VBe2 (hexagonal, P63/mmc, 12 atoms per cell) by measurement -> unit-cell volume 119.7 Å³, or 9.98 Å³ per atom
V3Sb2 (R-3m, hexagonal axes, 30 atoms per cell, 295 K, powder XRD) by measurement -> unit-cell volume 541.8 Å³, or 18.06 Å³ per atom
Bi5BrO7 (Cmce, 104 atoms per cell, 293 K, diffraction) by measurement -> unit-cell volume 1962 Å³, or 18.86 Å³ per atom
NbSe2Br2 (P-1, 10 atoms per cell, 293 K, diffraction) by measurement -> unit-cell volume 260.8 Å³, or 26.08 Å³ per atom
ZrB2 (AlB2 type, P6/mmm, 3 atoms per cell, approximate) by measurement -> unit-cell volume 30.53 Å³, or 10.18 Å³ per atom
Ag3PS4 (Pmn21, Z = 2, diffraction) by measurement -> unit-cell volume 341.2 Å³, or 21.32 Å³ per atom
MgAgSb (I-4c2, Z = 16, 295 K, powder XRD) by measurement -> unit-cell volume 1069 Å³, or 22.27 Å³ per atom
Cs2Pd(IBr2)2 (I4/mmm, Z = 2) by measurement -> unit-cell volume 654.8 Å³, or 36.38 Å³ per atom
Zr5Pb3 (P63/mcm, 16 atoms per cell, diffraction) by measurement -> unit-cell volume 368.7 Å³, or 23.04 Å³ per atom
Al2Mn3(SiO4)3 (cubic, Ia-3d, Z = 8) by measurement -> unit-cell volume 1549 Å³, or 9.68 Å³ per atom
SiO2 (Ibam, 12 atoms per cell, diffraction) by measurement -> unit-cell volume 203.6 Å³, or 16.97 Å³ per atom
BaZrO3 (cubic perovskite, Pm-3m, 5 atoms per cell, powder, XRD Rietveld refinement) by measurement -> unit-cell volume 73.81 Å³, or 14.76 Å³ per atom
MnCl2 (CdCl2 type, R-3m, hexagonal axes, 9 atoms per cell, 298 K) by measurement -> unit-cell volume 209.6 Å³, or 23.28 Å³ per atom
CsPbCl3 (cubic perovskite, Pm-3m, Z = 1, above 47 C) by measurement -> unit-cell volume 175.5 Å³, or 35.10 Å³ per atom
SrPd2 (Fd-3m, 24 atoms per cell, powder) by measurement -> unit-cell volume 479.3 Å³, or 19.97 Å³ per atom
K3Nb8O21 (P63/mcm, Z = 2, diffraction) by measurement -> unit-cell volume 875.4 Å³, or 13.68 Å³ per atom
NiBe (CsCl type (B2), Pm-3m, 2 atoms per cell) by measurement -> unit-cell volume 17.74 Å³, or 8.87 Å³ per atom
Fe4N (γ', Pm-3m, 5 atoms per cell) by measurement -> unit-cell volume 54.18 Å³, or 10.84 Å³ per atom
Sc2W3O12 (Pbcn, Z = 4, 300 K, diffraction) by measurement -> unit-cell volume 1235 Å³, or 18.16 Å³ per atom
Eu2PI (R-3m, hexagonal axes, 12 atoms per cell, diffraction) by measurement -> unit-cell volume 395.7 Å³, or 32.98 Å³ per atom
AgAl11O17 (beta alumina, P63/mmc, 58 atoms per cell, ideal formula; beta alumina normally has excess cation) by measurement -> unit-cell volume 609.5 Å³, or 10.51 Å³ per atom
BaNiS2 (tetragonal layered, edge-sharing NiS5 pyramids, P4/nmm, 8 atoms per cell, single crystal, single-crystal x-ray diffraction) by measurement -> unit-cell volume 175.4 Å³, or 21.93 Å³ per atom
UTl3 (Pm-3m, 4 atoms per cell) by measurement -> unit-cell volume 102.1 Å³, or 25.53 Å³ per atom
NaLa2RuO6 (P21/c, Z = 2, diffraction) by measurement -> unit-cell volume 264.9 Å³, or 13.24 Å³ per atom